DFT results

Compound, Space group, System, Functional, Remark, Result, measured
Gd4Al4O11, P1, -, DFT (r2SCAN), -, elastic constant (C44) 146 GPa; elastic constant (C55) 138 GPa; elastic constant (C66) 92.9 GPa; elastic constant (C14) 2.7 GPa; elastic constant (C15) -2.7 GPa; elastic constant (C16) 10.6 GPa, -
In0.5625Ga0.4375As/In0.5625Al0.4375As on In0.5625Al0.4375As(001), -, -, HSE06 + spin-orbit coupling, -, electron barrier from the first layer into the second 0.457 eV; hole barrier from the first layer into the second 0.243 eV; computed first layer's gap 0.586 eV; computed second layer's gap 1.286 eV, -
SrPt2As2, No. 14, -, DFT (r2SCAN), -, formation energy -0.85 eV per atom, -
Bi2Te, No. 164, -, r²SCAN+D4, -, formation energy -0.15 eV per atom, -
Tl4SnTe3, No. 140, "temperature: 600, bands: hse06, doping: 21", r²SCAN's bands fitted to HSE06's (with spin-orbit coupling), -, "band gap of the bands used, in HSE06 with spin-orbit coupling, negative for an overlap 0.08 eV", -
Ru5Ir, P-62m, -, DFT (r2SCAN), -, formation energy -0.04 eV per atom, -
Sc3SnSe2, No. 71, -, DFT (r2SCAN), -, volume 22.2 Å³ per atom, -
CsCuAlF6, No. 62, -, r²SCAN+U, -, nearest neighbours (Al–F) 1.79 Å; nearest neighbours (Cu–F) 1.90 Å; nearest neighbours (Cs–F) 3.06 Å, -
Pd3Cu2Ga, No. 65, -, DFT (r2SCAN), -, unscreened plasma energy of free electrons 5.73 eV; least unscreened plasma energy over polarisations 4.91 eV; plasmonic quality −ε1/ε2 at 633 nm 0.36; sunlight absorbed by an opaque piece 35 %; daylight through a 10 nm film 28 %; width of hyperbolic range 0.00 eV, -
VSeCl, No. 12, -, rVV10+SOC, -, "density of states within about 0.2 eV of the Fermi level 0.530 states/eV per atom; largest spin moment on one atom 0.380 μB; largest orbital moment on one atom, in size 0.012 μB", -
quadruple perovskite LaCu3Ru4O12, -, -, DFT (r2SCAN), -, reflectance (450 nm) 23 %; reflectance (550 nm) 23 %; reflectance (633 nm) 32 %; reflectance (650 nm) 31 %, -
ordered Cd0.25Zn0.75Se, No. 115, "Se_Cd, at the chemical potential limit most favorable to the defect", r²SCAN+rVV10 with HSE06 band edges, -, formation energy with Fermi level in mid gap 1.40 eV, -
BaSrCa2Li, P4/mmm, -, r²SCAN+SOC, -, formation energy 0.12 eV per atom, -
RbSe2Br6, C2/c, -, r²SCAN+rVV10, -, field gradient Vzz (Rb) 2.25 ×10²¹ V/m²; field gradient's asymmetry (Rb) 0.15; quadrupole coupling size (Rb) 7.26 MHz; highest NQR line (Rb) 3.64 MHz; field gradient Vzz (Se) -72.1 ×10²¹ V/m²; field gradient's asymmetry (Se) 0.04, -
PtCd3, P4/mmm, -, TPSS, -, density of states within about 0.2 eV of the Fermi level 0.326 states/eV per atom, -
CsPuSiS4, No. 2, -, r²SCAN+rVV10 shifted to the HSE06 gap, -, refractive index at 589 nm (at 29° from c) 2.07; refractive index at 589 nm (at 20° from b) 2.15; refractive index at 589 nm (at 14° from a) 2.19, -
Cu2MgGeTe4, No. 121, "Cr_Mg, at the chemical potential limit most favorable to the defect", r²SCAN+rVV10 with HSE06 band edges, further charges may be stable, formation energy with Fermi level at valence band top (charge 0) 0.90 eV; formation energy with Fermi level at valence band top (charge -1) 1.61 eV; formation energy with Fermi level at valence band top (charge -2) 3.44 eV, -
In2GeTe, No. 122, -, QSGW, -, computed band gap 0.61 eV, -
Ba2ScAuO4, No. 123, constrained to the Ba2ScAgO4 lattice, r²SCAN0, -, computed smallest direct gap 4.094 eV, -
Sr3La2YTe6, C2/m, -, r²SCAN+rVV10, -, elastic constant (C46) -9.3 GPa, -
silica (SiO2), No. 155, under an applied pressure of 20 GPa, hybrid DFT (HSE06), -, volume 12.0 Å³ per atom, SiO2 (P3121) at ambient pressure: volume = 12.56 Å³/atom (diffraction)
LiPbP, No. 129, -, WC, -, computed smallest direct gap 0.391 eV, -
dibarium trisilicate (Ba2Si3O8), No. 4, "Al_Si, crystallographic site 2a located at 0.47, 0.53, 0.81", hybrid DFT (HSE06), -, zero phonon line (electron capture at charge 0) 5.09 eV; relaxation energy (electron capture at charge 0) 1.56 eV; mean phonon energy (electron capture at charge 0) 61 meV; lower bound on the Huang Rhys factor (electron capture at charge 0) 25.6; classical barrier to nonradiative capture (electron capture at charge 0) 1.99 eV; emission peak if radiative (electron capture at charge 0) 3.53 eV, -
ordered Sc0.6In0.4N, No. 71, +3% equibiaxial strain in (100), DFT (r2SCAN), doubtful, static dielectric constant 64.7, -
NiCu, No. 12, -, AM05, -, density of states within about 0.4 eV of the Fermi level 1.190 states/eV per atom, -
Zr3Fe8In, No. 160, -, r²SCAN + spin-orbit coupling, -, spin magnetisation 1.02 T, -
La3AgN, No. 63, -, r²SCAN+rVV10, -, colour CIELAB (L*) 77; colour CIELAB (a*) -1; colour CIELAB (b*) 12; colour CIELAB (C*) 12, -
zinc metaarsenite (ZnAs2O4), No. 14, -, r²SCAN+D4, -, net magnetic moment 0.00 μB per atom, -
Al0.933Co0.067P, No. 216, configurationally random alloy, DFT (r2SCAN), -, density 2.47 g/cm³, -
Ba3Tb2O5Cl2, I4/mmm, -, hybrid DFT (HSE06), 4f levels left out, computed least direct gap 5.00 eV, -
Cd3S2Cl2(0001) surface, No. 166, -, band alignment in G0W0 (on r²SCAN's bands), -, surface ionisation energy by G0W0 at the most stable face 7.83 eV; surface electron affinity by G0W0 5.16 eV, -
Pm-3m NdCd(110) on Pnma GdScO3(100), -, -, r²SCAN+rVV10, this method failed a lab check: work of separation, work of separation 1.76 J/m², -